CdHgZnTe3 (P3m1), on the lattice of MgHgZnTe3 | HSE06@PBE | calculated lowest direct band-gap energy E_dir: 0.975 eV
Er4Pt7Al6 (Im-3m) | DFT-PBE | volume: 18 Å³/atom
O2V (Pca21) | DFT-PBE | largest site-resolved magnetic moment: 0.85 μB | magnetization: 0.43 T | absolute value of the spin polarization at E_F: 100 % | lowest energy among non-FM spin configurations, referenced to FM: 19 meV per magnetic atom
Ba2ClGe2K (Cmmm) | DFT-PBEsol | lowest principal resistivity ρ_min at 300 K (phonon scattering only): 36.24 uOhm cm | resistivity anisotropy ρ_max/ρ_min: 19.14 | electron-phonon resistivity at 77 K in the Ziman approximation: 13.12 uOhm cm | temperature coefficient of resistivity (TCR) due to electron-phonon scattering at 300 K: 0.35 % per K | τ_Drude(300 K): 18.2 fs | ħω_p (PBEsol): 1.99 eV
Al2S2Te (I41md) | HSEsol | calculated minimum direct band gap: 3.56 eV | D_calc: 3.29 g cm⁻³ | decomposition energy ΔE_d (compound minus competing phases): 2 meV per atom
fluorite-type H2Sc (Fm-3m) | DFT-PBEsol | bulk modulus: 103 GPa; vs experiment: bulk modulus = 114 GPa
NiAsP (Pmn21) | DFT-r2SCAN | magnetic moment per atom: 0.0 μB/atom
BeBr4Hg2I2 (C222) | rev-vdW-DF2 | ΔE_f: -0.5 eV/atom
AlAsLi8 (R-3m) | DFT-PBE | D_calc: 1.62 g cm⁻³ | E_coh per atom: 2.22 eV/atom | DOS(E_F): 0.31 per eV per atom
MoTa (P4/nmm), 4/4 superlattice | DFT-PBEsol | D_calc: 14.02 g cm⁻³ | mean nearest-neighbor separation: 2.753 Å | lattice constant a: 3.182 Å | unit cell dimension c: 12.96 Å | mean interatomic distance between molybdenum and its 8 nearest neighbouring atoms: 2.737 Å | mean interatomic distance between tantalum and its 8 nearest neighbouring atoms: 2.809 Å
half-Heusler CoHfSb (F-43m) | DFT-r2SCAN | D_calc: 10.89 g cm⁻³ | decomposition energy ΔE_d (compound minus competing phases): -258 meV per atom | E_coh per atom: 5.24 eV/atom
cubic AsB, at 5 gigapascals | DFT-PBEsol | volume: 13 Å³/atom; vs experiment: AsB (F-43m) at ambient pressure: volume = 13.63 Å³/atom (diffraction)
ordered Ge0.25Si0.75 (P-4m2), +1.5% shear, axes [110] and [001] | GW (G₀W₀@PBE) | calculated lowest direct band-gap energy E_dir: 1.083 eV
C2RhU2 (I4/mmm) | DFT-PBE | D_calc: 13.36 g cm⁻³ | decomposition energy ΔE_d (compound minus competing phases): -34 meV per atom | E_coh per atom: 7.11 eV/atom | DOS(E_F): 1.66 per eV per atom
NaSrLuCl6 (R3) | DFT-PBE | magnetic moment per atom: 0.0 μB/atom
ScAlSi (Cmcm) | PBEsol with the coupling to phonons | electronic heat capacity coefficient γ_el: 2.95 mJ/(mol K²)
CHfNNb (P4/mmm) | PET-OMat-S (machine-learned potential) | Hill shear modulus: 143.9 GPa | E_Hill: 365.4 GPa | elastic modulus C11: 483.1 GPa | elastic modulus C12: 230.0 GPa | elastic modulus C13: 116.2 GPa | elastic modulus C33: 495.8 GPa
B6Ce2Os9 (P6/mmm) | DFT-PBE | volume: 14 Å³/atom
ordered Zn0.5Hg0.5S0.5Se0.5 (R3m), +0.5% biaxial strain parallel to (0001) | DFT-PBEsol | ΔE vs. the undeformed cell: 0.261 meV per atom | average in-plane stress (tensile positive): 0.525 GPa
Cr3Hf2O12Ta2 (C2/m) | DFT-PBE | volume: 12 Å³/atom
half-Heusler NiSbSc, +0.75% biaxial strain parallel to (001) | DFT-PBEsol | minimum optical phonon frequency ω_min at the Γ point (imaginary modes negative): 199.6 cm⁻¹ | mean phonon thermal conductivity κ_ph at a temperature of 300 K: 13.75 W/mK | lattice contribution to the thermal conductivity normal to the c axis at 300 K: 13.56 W/mK | κ_L along the c axis at 300 K: 14.12 W/mK | orientation-averaged phonon thermal conductivity at 300 K for isotopically pure material: 14.18 W/mK; vs experiment: unstrained NiSbSc (F-43m): thermal conductivity = 8.1 W/(m K) (295 K, measured total)
rutile-type IrO2 | DFT-PBEsol | D_calc: 11.70 g cm⁻³ | mean nearest-neighbor separation: 1.959 Å | lattice constant a: 4.485 Å | unit cell dimension c: 3.165 Å | mean distance between the iridium site and the 6 closest atoms: 1.982 Å; vs experiment: density = 11.7 g/cm³, a = 4.497, c = 3.142 Å (powder X-ray diffraction)
Na3BO3 (P63/m) | DFT-PBE | calculated minimum direct band gap: 2.64 eV
Li3Ni2In3O8 (F222) | r²SCAN+U | D_calc: 6.12 g cm⁻³ | decomposition energy ΔE_d (compound minus competing phases): 31 meV per atom
MoP3TaTi (P3m1) | PET-OMat-S (machine-learned potential) (remark: without LO-TO splitting) | highest optical phonon frequency at Γ: 413 cm⁻¹
zinc-blende CdTe (F-43m), +1% biaxial strain in the (001) plane | DFT-PBEsol | Hill shear modulus: 14.10 GPa | E_Hill: 37.86 GPa | ΔE vs. the undeformed cell: 0.762 meV per atom | average in-plane stress (tensile positive): 0.387 GPa | Poisson's ratio ν_H in the Hill approximation: 0.343; vs experiment: unstrained CdTe (F-43m): shear modulus = 14.2 GPa; unstrained CdTe (zincblende, F-43m): Young's modulus = 37 GPa, Poisson's ratio = 0.41
AlN3ScY (P3m1) | PET-MAD-S 1.6 (machine-learned potential) | elastic modulus C44: 128.8 GPa | Poisson's ratio ν_H in the Hill approximation: 0.236 | longitudinal sound velocity v_l (polycrystalline): 8.415 km s⁻¹ | transverse sound velocity v_t of the polycrystalline aggregate: 4.947 km s⁻¹ | Debye temperature (elastic): 726.1 K
AlGaO3 (R3c) | DFT-r2SCAN | magnetic moment per atom: 0.0 μB/atom
C6F6Na4O12Sn4 (P-1) | r²SCAN with independent particles and HSE06's gap, at long wavelengths | Δn(ω→0) in the IPA: 0.314 | zero-frequency IPA refractive index n(0): 1.78
Er7Mn4C9 (C2/m) | DFT-PBE | ΔE_f: -0.3 eV/atom
LaCdSbO (P4/nmm) | DFT-r2SCAN | D_calc: 6.98 g cm⁻³ | decomposition energy ΔE_d (compound minus competing phases): -44 meV per atom | E_coh per atom: 4.52 eV/atom
Sr2BiGaO6 (R-3) | DFT-r2SCAN (remark: no self-trapped carrier was found) | self-trapping energy E_ST for electrons: 0.00 eV